Within r2SCAN, Nd3UO6Cl3 in P63/m is found to have an average partial charge on neodymium by Bader partitioning of 2.24 e, an average partial charge on uranium by Bader partitioning of 2.91 e, an average partial charge on oxygen by Bader partitioning of -1.23 e and an average partial charge on chlorine by Bader partitioning of -0.75 e.
AlF3 in Pm-3m, #221 was studied in r²SCAN+D3(BJ)-ATM, where its mean atomic volume equals 11.6 Å3/atom. In experiments on AlF3 (R-3c), the volume is 10.90 Å³/atom (diffraction).
The (011) surface of C3H9AsN6O4 in P-1, #2 (H-terminated, with H2O2 beneath, from the bulk band edges) was studied in r²SCAN+rVV10, where its surface electron affinity (EA) equals 1.75 eV.
Within HSE06, SrP7 in P2_1/c, #14 is found to have a calculated E_gap of 1.70 eV.
Within r2SCAN, PtRh2Ru in R-3m, #166 is found to have a plasma frequency of 8.02 eV, a root-mean-square Fermi velocity of 6.12 ×10⁵ m/s, a ρ0 × λ of 4.89 ×10⁻¹⁶ Ω m², a lowest Drude plasma frequency of 5.99 eV, a maximum Drude plasma frequency of 8.86 eV and a product of resistivity and electron mean free path along the most favourable axis of 3.95 ×10⁻¹⁶ Ω m².
Cu5Au in Cmmm was studied in r2SCAN, where its C11 equals 199 GPa, its C12 equals 141 GPa, its C13 equals 145 GPa, its C22 equals 196 GPa, its C23 equals 142 GPa and its C33 equals 200 GPa.
Within r2SCAN, GaAuCuMg in F-43m, #216 is found to have a N(EF) with SOC of 0.20 per eV per atom.
Within r²SCAN+rVV10, Cs3Ge2Cl7 in I4/mmm is found to have an effective hole mass parallel to the ab plane of 0.13 m_0.